Computed values

[r2SCAN] SrPt2AlSi (P4/nmm, no. 129): energy above hull = 68 meV/atom, cohesive energy = 5.32 eV/atom, states at Fermi level = 0.54 per eV per atom, unenhanced Sommerfeld coefficient = 6.35 mJ/(mol K²), density = 9.33 g/cm³, formation energy with spin-orbit coupling = -1.016 eV/atom
[r2SCAN] AgGaAl6 (P4/mmm, no. 123): energy above hull = 142 meV/atom, cohesive energy = 3.28 eV/atom, states at Fermi level = 0.40 per eV per atom, unenhanced Sommerfeld coefficient = 7.52 mJ/(mol K²), density = 4.19 g/cm³
[r2SCAN] InVO4 (Cmcm): volume at 300 K = 13.67 Å³/atom, density at 300 K = 4.65 g/cm³, static bulk modulus = 81 GPa, bulk modulus at 0 K = 80 GPa, bulk modulus at 300 K = 79 GPa, heat capacity at constant pressure at 300 K = 110.4 J/(mol K) [lab value: volume = 13.53 Å³/atom (diffraction), bulk modulus = 69 GPa (CrVO4-type); InVO4 (phase not stated): density = 4.61 g/cm³ (crystalline phase)]
[r2SCAN, harmonic, at constant volume] YMn4C4 (I4/m): harmonic heat capacity at 298 K by r2SCAN = 168.3 J/(mol K)